First-principles data

| compound | symmetry | case | measured | theory | remark | result |
|---|---|---|---|---|---|---|
| PdAgZn6 | P-6m2 | - | - | r2SCAN meta-GGA | - | hyperbolic bandwidth 0.00 eV; absorptive part ε2 of the interband dielectric function averaged from 800 to 2500 nm 19 |
| La₂IrPdAg | P4/nmm | - | - | r2SCAN meta-GGA | - | plasma frequency ωp 3.79 eV; root-mean-square Fermi velocity 6.31 ×10⁵ m/s; electrical resistivity times electron MFP 22.6 ×10⁻¹⁶ Ω m²; ħω_p,min 2.45 eV; maximum plasma energy ħω_p 4.31 eV; ρ0λ along the best axis 18.0 ×10⁻¹⁶ Ω m² |
| Bi₄V₂O₁₁ | Cm | - | - | r2SCAN meta-GGA | - | avg. Bader charge (Bi) 2.00 e; avg. Bader charge (V) 2.25 e; avg. Bader charge (O) -1.14 e |
| Mo4Co3 | P6/mmm | - | - | r2SCAN meta-GGA | - | molybdenum 4d density of states at the Fermi energy per eV per molybdenum atom 0.65; cobalt 3d density of states at the Fermi energy per eV per cobalt atom 0.69 |
| LiMn(CO₃)₂ | P-1 | - | - | r2SCAN+U | - | atomic volume 9.3 Å³ per atom |
| CrCoPt2 | I4/mmm | (100) surface, 3.7 Å film | - | DFT-LDA | not the ground state | work function 5.06 eV |
| MnCu₃AlB | Aem2 | - | - | r2SCAN meta-GGA | - | maximum magnetic moment on an individual atom 3.72 μ_B; volume magnetization μ0M 0.00 T; spin polarization ratio at the Fermi energy (absolute value) 0.00 % |
| MnFe₈ | R-3 | - | - | r2SCAN meta-GGA | - | shear modulus 58 GPa; Young modulus 154 GPa |
| Ti₂WNi | P4/mmm | - | - | DFT (PBEsol) | - | lowest Γ-point phonon frequency excluding acoustic modes (imaginary reported as negative) 149.3 1/cm; ρph(300 K) in the ab plane 22.10 μΩ-cm; phonon-limited resistivity along the c axis at 300 K 31.29 μΩ-cm; electron-phonon interaction constant lambda 0.495; electron mean free path (EMFP) at 300 K 3.985 nm |
| C15H12N2O2 | P-1 | - | - | r2SCAN+rVV10 | - | E above hull 192 meV/atom; E_coh per atom 5.26 eV atom⁻¹; density 1.43 g/cm^3 |
| Ba₂PtSi₃ | Fmmm | - | - | r2SCAN meta-GGA | metallic, and in good metals electrons carry most of the heat | Pugh's ductility index (B/G) 1.66; longitudinal elastic wave velocity (vl) 4.46 km/s; sound velocity vT (shear mode) 2.58 km/s; mean sound velocity vm 2.86 km/s; TD 289 K; κL,min 0.62 W/mK |
| Mg30MnNbO32 | P4/mmm | - | - | r2SCAN+U | - | conduction-band effective mass 0.37 mₑ |
| V₄O₅F₇ | P1 | - | - | r2SCAN+U | - | E above hull 30 meV/atom; density 3.47 g/cm^3 |
| Lu2Zn2O5 | P42/m | - | - | r2SCAN meta-GGA | - | magnetic moment per atom 0.00 μB per atom |
| Na4Al3Ge3O12(NO2) | Cc | - | - | derived from HSE06, and from the study of self-trapping (r2SCAN, with the carrier's self-interaction removed), with any spin-orbit correction | - | calculated conduction band minimum relative to the small hole polaron level, with any spin-orbit correction to Eg 1.72 eV |
| spinel-type HgAl₂Se₄ | - | (1 1 0) surface | - | r2SCAN meta-GGA | may be polar | surface formation energy 0.39 J m⁻² |
| Sr₂Pt₄InGe₃ | P-4m2 | - | - | r2SCAN meta-GGA | - | interband contribution to ε2 at 3 eV 6.7; interband contribution to ε2 at 5 eV 5.8 |
| Ra₃Fe₂CmO₉ | P-3m1 | - | - | r2SCAN+U | - | electron DOS effective mass 2.6 mₑ; effective density of states for electrons at T = 300 K 1e+20 cm⁻³; energy separation to the next conduction band of the same spin 0.87 eV; effective mass (holes) 3.0 mₑ; hole density-of-states effective mass 11 mₑ; effective density of states in the valence band at 300 K 9e+20 cm⁻³ |
| Cs2SnCl3Br | I4mm | - | - | DFT-LDA | without LO-TO splitting | highest-frequency Γ mode without LO–TO splitting 185 1/cm |
| ordered AgTe₀.₅S₀.₅ | Cm | - | - | r2SCAN+rVV10 | - | mean Bader atomic volume of silver 20.6 Å^3; mean Bader atomic volume of tellurium 29.1 Å^3; mean Bader atomic volume of sulfur 22.9 Å^3 |
| CaScBi | I4/mmm | - | - | HSE06 hybrid DFT | - | calculated energy band gap 0.00 eV |
| Cu3Cr4(PO4)6 | P-1 | - | - | r2SCAN+U | - | per-atom electron population of the occupied Cu(3d) states 9.2; normalized first moment of the occupied Cu 3d projected density of states about the VBM -3.96 eV; per-atom electron population of the occupied Cr(3d) states 4.0; normalized first moment of the occupied Cr 3d projected density of states about the VBM -2.50 eV; per-atom electron population of the occupied P(3p) states 1.0; normalized first moment of the occupied P 3p projected density of states about the VBM -6.05 eV |
| RbGeB3O7 | Pna21 | - | volume 12.83 Å³/atom (293 K, diffraction) | r2SCAN meta-GGA | - | atomic volume 12.9 Å³ per atom |
| C₆H₁₆N₂O₆ | P2₁ | - | - | r2SCAN+rVV10 | - | band gap pressure coefficient -13.8 meV/GPa; calculated change in band gap per unit volumetric strain 0.30 eV; calculated change in the smallest direct energy gap per unit volumetric strain -0.36 eV; bulk modulus 21.5 GPa |